Computed values

In the lab, KTaO3 (Pm-3m) shows a linear thermal expansion coefficient of 6.7 10⁻⁶/K (cubic perovskite, single crystal), a Grüneisen parameter of 1.3 (perovskite, single crystal, 298 K) and a heat capacity of 100 J/(mol K) (powder, 303.15 K, differential scanning calorimetry). According to DFT (PBEsol), cubic perovskite potassium tantalate (KTaO3) has a lowest zone-centre optic mode frequency (negative when imaginary) of 86.99 cm^-1, an average linear CTE at 300 K of 6.350 10⁻⁶/K, a mean Gruneisen parameter ⟨γ⟩ (300 K) of 1.478, a C<sub>p</sub> at 300 K of 101.80 J/(mol K) and a standard entropy at 298.15 K of 109.65 J/(mol K).